{"compound": "orthorhombic Mn2ZnN", "space_group": "Cmcm, no. 63", "method": "r2SCAN meta-GGA", "energy above hull [meV/atom]": 16, "cohesive energy [eV/atom]": 3.57, "states at Fermi level [per eV per atom]": 0.30, "unenhanced Sommerfeld coefficient [mJ/(mol K²)]": 2.80, "density [g/cm³]": 6.69}
{"compound": "tetragonal FeNi6Zn", "space_group": "P4/mmm, no. 123", "method": "r2SCAN meta-GGA", "energy above hull [meV/atom]": 2, "cohesive energy [eV/atom]": 4.39, "states at Fermi level [per eV per atom]": 0.49, "unenhanced Sommerfeld coefficient [mJ/(mol K²)]": 9.28, "density [g/cm³]": 9.00}
{"compound": "trigonal Mg6Pd10Ag", "space_group": "P-31m, no. 162", "method": "r2SCAN meta-GGA", "energy above hull [meV/atom]": 81, "cohesive energy [eV/atom]": 3.70, "states at Fermi level [per eV per atom]": 0.26, "unenhanced Sommerfeld coefficient [mJ/(mol K²)]": 10.4, "density [g/cm³]": 8.12}
{"compound": "tetragonal SrHfRh2", "space_group": "P4/mmm, no. 123", "method": "r2SCAN meta-GGA", "energy above hull [meV/atom]": 56, "cohesive energy [eV/atom]": 5.40, "states at Fermi level [per eV per atom]": 0.35, "unenhanced Sommerfeld coefficient [mJ/(mol K²)]": 3.28, "density [g/cm³]": 9.82, "formation energy with spin-orbit coupling [eV/atom]": -0.638}
{"compound": "SrMgNiZn2", "space_group": "Imm2", "method": "r2SCAN meta-GGA", "energy above hull [meV/atom]": 106, "cohesive energy [eV/atom]": 2.35, "states at Fermi level [per eV per atom]": 0.53, "unenhanced Sommerfeld coefficient [mJ/(mol K²)]": 6.25, "density [g/cm³]": 4.93}
{"compound": "orthorhombic SrInAl", "space_group": "Pnma, no. 62", "method": "r2SCAN meta-GGA", "energy above hull [meV/atom]": 17, "cohesive energy [eV/atom]": 3.04, "states at Fermi level [per eV per atom]": 0.21, "unenhanced Sommerfeld coefficient [mJ/(mol K²)]": 1.50, "density [g/cm³]": 4.64}
{"compound": "Y2PtGa", "space_group": "P4/mmm", "method": "r2SCAN meta-GGA", "energy above hull [meV/atom]": 92, "cohesive energy [eV/atom]": 5.16, "states at Fermi level [per eV per atom]": 0.42, "unenhanced Sommerfeld coefficient [mJ/(mol K²)]": 4.00, "density [g/cm³]": 8.35, "formation energy with spin-orbit coupling [eV/atom]": -0.950}
{"compound": "orthorhombic Ba6Bi3O", "space_group": "Cmc21, no. 36", "method": "r2SCAN+rVV10", "energy above hull [meV/atom]": 120, "cohesive energy [eV/atom]": 3.78, "states at Fermi level [per eV per atom]": 0.28, "unenhanced Sommerfeld coefficient [mJ/(mol K²)]": 6.7, "density [g/cm³]": 5.37, "formation energy with spin-orbit coupling [eV/atom]": -1.391}
{"compound": "hexagonal DyGa3", "space_group": "P63/mmc, no. 194", "method": "r2SCAN meta-GGA", "energy above hull [meV/atom]": 6, "states at Fermi level [per eV per atom]": 0.21, "unenhanced Sommerfeld coefficient [mJ/(mol K²)]": 2.00, "density [g/cm³]": 8.17}
{"compound": "orthorhombic La3Y2Ag3", "space_group": "Immm, no. 71", "method": "r2SCAN meta-GGA", "energy above hull [meV/atom]": 46, "cohesive energy [eV/atom]": 3.76, "states at Fermi level [per eV per atom]": 1.01, "unenhanced Sommerfeld coefficient [mJ/(mol K²)]": 19.04, "density [g/cm³]": 6.57}
{"compound": "trigonal MgPtSbO6", "space_group": "P-31c, no. 163", "method": "r2SCAN meta-GGA", "energy above hull [meV/atom]": 85, "cohesive energy [eV/atom]": 4.44, "states at Fermi level [per eV per atom]": 0.31, "unenhanced Sommerfeld coefficient [mJ/(mol K²)]": 6.48, "density [g/cm³]": 7.12, "formation energy with spin-orbit coupling [eV/atom]": -1.450}
{"compound": "Ag2NiO2", "space_group": "C2/m", "method": "r2SCAN meta-GGA", "energy above hull [meV/atom]": 34, "cohesive energy [eV/atom]": 3.82, "states at Fermi level [per eV per atom]": 0.32, "unenhanced Sommerfeld coefficient [mJ/(mol K²)]": 3.80, "density [g/cm³]": 8.53, "experimental value": "Sommerfeld coefficient = 18.8 mJ/(mol K²) (below 11 K, by heat-relaxation calorimetry, on a powder)"}